Calculated properties

TiVRu2 [Fm-3m] by r2SCAN meta-GGA => largest atomic moment 0.67 μB, magnetisation 0.00 T, size of the spin polarisation at Fermi level 0.0 %, lead of parallel spins over the best other order -12 meV per magnetic atom
Ti2ReB2 [P4/mbm] by r2SCAN meta-GGA => resistivity at 300 K of a square wire 8 nm wide in r2SCAN 18.7 μΩ cm
Cs2PdC2 [P-3m1] by GGA-PBEsol (remark: without LO-TO splitting) => highest zone-center phonon frequency 1824 cm-1; vs measured: highest zone-centre phonon 1841 cm⁻¹ (powder, Raman)
Na5AuI4 [I4/mmm] by HSE06 hybrid DFT => calculated least direct gap 3.49 eV
calcite LuBO3 [R-3c] by SCAN => calculated smallest direct gap 5.987 eV
HfHg2 [I4/mmm] by r2SCAN meta-GGA => volume 21 Å³/atom
Cs2WSe4 [I4_1/a] by r2SCAN meta-GGA => density 3.18 g/cm³, energy above competing phases 58 meV/atom, cohesive energy 3.78 eV/atom
molybdenite (MoS2) [P6_3/mmc] by r2SCAN+D4 => exfoliation energy 20.1 meV/Å²